Crystal; Symmetry; Case; expt.; Functional; Remark; Result
cubic MgZrAu2; Fm-3m; -; -; DFT-r2SCAN; -; "permittivity at 633 nm (ε1) -1.9; permittivity at 633 nm (ε2) 12"
RbLaNb2O7; Imma; -; -; DFT-r2SCAN; -; "electrons per atom (filled shells, Nb 4d) 2.5; band centre from the valence band top (filled shells, Nb 4d) -3.52 eV; electrons per atom (filled shells, O 2p) 4.8; band centre from the valence band top (filled shells, O 2p) -2.09 eV"
rhombohedral LaAl3(BO3)4; R32; -; -; DFT-r2SCAN; -; "highest phonon frequency 1472 cm-1; highest longitudinal phonon frequency at gamma 1472 cm-1; mean phonon frequency 575 cm-1; Debye temperature of the mean phonon frequency 1104 K; widest phonon gap 157 cm-1; zero point energy 107.0 meV/atom"
monoclinic gallium(III) oxide; -; Li substituting for Ga neighboring Li substituting for Ga; -; PBE0; -; "metastable transition level above valence band (-1/-2) 2.57 eV; metastable transition level above valence band (-2/-3) 2.55 eV"
Sr5P8; C2/m; at 300 K; -; r2SCAN+rVV10; -; "frequency below which heat is carried in 100 nm grains (50%) 70 cm-1; frequency below which heat is carried in 100 nm grains (90%) 134 cm-1"
orthorhombic SrPd2Al5; Immm; -; -; DFT-r2SCAN; -; "unscreened plasma energy of free electrons 5.10 eV; least unscreened plasma energy over polarisations 4.58 eV; lowest plasmon 14.21 eV; plasmonic quality −ε1/ε2 at 633 nm 0.21; sunlight absorbed by an opaque piece 37 %; daylight through a 10 nm film 25 %"
cubic Ba2PaNpO6; Fm-3m; -; -; DFT-r2SCAN; -; "magnetisation 0.26 T; spin polarisation at Fermi level 100 %"
tetragonal Mg4PdIn3; P4/mmm; -; -; DFT-r2SCAN; -; "interband ε2 (0.5 eV) 82; interband ε2 (0.75 eV) 47; interband ε2 (1 eV) 55; interband ε2 (1.25 eV) 52; interband ε2 (1.5 eV) 26; interband ε2 (2 eV) 15"
tetragonal ordered Mg0.5Zn0.5SiP2; I-4; -; -; DFT-r2SCAN; without LO-TO splitting; highest zone-center phonon frequency 481 cm⁻¹
Ba3PdAs4; Immm; -; -; SCAN; -; computed band gap 0.00 eV
tetragonal LaRh2B2N; I4/mmm; -; -; DFT-PBEsol; -; lowest optical phonon at the zone centre (negative if imaginary) 116.3 cm⁻¹
orthorhombic V6MoMn5; Immm; -; -; DFT-r2SCAN; -; "mean Bader basin volume (V) 11.4 Å³; mean Bader basin volume (Mo) 18.3 Å³; mean Bader basin volume (Mn) 14.8 Å³"
triclinic Ca2LaRuO6; P-1; -; -; DFT-r2SCAN; -; net magnetic moment 0.00 μB per atom
trigonal SrCmAtO6; P-31c; -; -; DFT-r2SCAN; -; largest spin moment within a sphere 6.31 μB
tetragonal Zr3Sc3Ru2Pt4; I4/mmm; -; -; AM05; -; volume 17.3 Å³ per atom
rhombohedral InGeBr3; R-3; -; -; DFT-PBEsol; doubtful; mean electron effective mass 0.48 electron masses
rhombohedral SrNi12B6; R-3m; -; -; DFT-r2SCAN; -; density of states within about 0.4 eV of the Fermi level 0.491 states/eV per atom
ZnSe0.364S0.636; F-43m; randomly mixed alloy; -; DFT-HSE06; -; computed band gap 2.93 eV
hexagonal titanium monoxide; P-62m; -; TiO (Fm-3m): volume = 9.11 Å³/atom (diffraction); r2SCAN+U; -; volume 10.5 Å³ per atom
monoclinic In2MoO4(TeO3)2; P2_1/c; -; -; r2SCAN+rVV10; -; computed least direct gap with spin-orbit coupling 3.15 eV
tetragonal V3P2; P4/m; -; -; DFT-r2SCAN; -; net magnetic moment 0.19 μB per atom
trigonal KFePdF6; P312; -; -; r2SCAN+U; -; "energy above hull 35 meV/atom; density 3.55 g/cm³"
monoclinic W2MoAl8; C2/m; -; -; DFT-r2SCAN; -; "shear modulus 119 GPa; Young's modulus 286 GPa; Poisson ratio 0.20; density 6.88 g/cm³; hydrostatic bulk modulus 160 GPa; universal anisotropy index 0.26"
trigonal Ge2Si4As; P-3m1; temperature: 300; -; Boltzmann equation in r2SCAN+D4; -; "mean lattice thermal conductivity at 300 K by the Boltzmann equation in r2SCAN 32.81 W/(m K); lattice thermal conductivity in r2SCAN with dispersion forces at 300 K in the worst direction 3.57 W/(m K); ratio of the best direction's lattice thermal conductivity to the worst's at 300 K by the Boltzmann equation in r2SCAN 13.28; mean width of the phonons, as a share of their frequency, in r2SCAN with dispersion forces at 300 K 0.3 %; share of the lattice thermal conductivity that is tunnelling between modes at 300 K by the Boltzmann equation in r2SCAN 0.36 %"